| crystal | space group | lab value | theory | molar heat capacity at constant volume at 50 K [J/(mol K)] | molar heat capacity at constant volume at 100 K [J/(mol K)] | molar heat capacity at constant volume at 200 K [J/(mol K)] | molar heat capacity at constant volume at 298 K [J/(mol K)] | molar heat capacity at constant volume at 600 K [J/(mol K)] | molar heat capacity at constant volume at 1000 K [J/(mol K)] |
|---|---|---|---|---|---|---|---|---|---|
| CaMg2VF8 | Cmmm | - | r2SCAN+U | 35 | 107 | 206 | 250 | 286 | 294 |
| Cu2S4SnZn | I-4 | heat capacity = 190 J/(mol K) (polycrystal, 295 K, relaxation calorimetry) | DFT (r2SCAN) | 56.0 | 110.4 | 164.0 | 181.6 | 195.2 | 197.6 |
| Ba2S2SnTe2 | P21/m | - | r2SCAN+rVV10 | 86.8 | 130.9 | 158.9 | 166.6 | 172.9 | 173.6 |
| F3O3Ru2 | R-3 | - | DFT (r2SCAN) | 19.2 | 63.2 | 125.6 | 156.0 | 185.6 | 194.4 |
| BaCu3O4 | Cmmm | - | DFT (r2SCAN) | 38.4 | 85.6 | 140.0 | 165.6 | 189.6 | 196.0 |
| AlCuMg30O32 | P4/mmm | - | DFT (r2SCAN) | 38 | 269 | 858 | 1178 | 1472 | 1549 |
| Ba6Br3IrP2 | C2/m | - | r2SCAN+rVV10 | 172 | 248 | 284 | 292 | 298 | 299 |
| F6TiV | R-3 | - | r2SCAN+U | 28.0 | 76.8 | 136.0 | 164.0 | 188.8 | 196.0 |
| CrO6Y3 | R-3 | - | r2SCAN+U | 20 | 70 | 154 | 196 | 234 | 244 |
| CaIn2O4 | Fd-3m | - | DFT (r2SCAN) | 21.0 | 58.1 | 114.8 | 141.4 | 165.2 | 170.8 |
| La3Si2O8Cl | C2/c | - | DFT (r2SCAN) | 55 | 127 | 211 | 258 | 316 | 336 |
| SiTe2 | P21/c | - | r2SCAN+rVV10 | 33.0 | 48.0 | 63.3 | 68.7 | 73.2 | 74.1 |
| orthorhombic CaO3V | Pnma | - | r2SCAN+U | 9.5 | 36.5 | 77.0 | 97.0 | 116.5 | 121.5 |
| B4Nd | P4/mbm | - | DFT (r2SCAN) | 9.0 | 22.5 | 49.5 | 73.0 | 106.0 | 117.0 |
| O4SnV | Cmmm | - | r2SCAN+U | 10.2 | 36.6 | 83.4 | 109.8 | 137.4 | 144.6 |
| CaCo2Si2 | I4/mmm | - | DFT (r2SCAN) | 12.0 | 47.5 | 91.5 | 107.5 | 120.0 | 123.0 |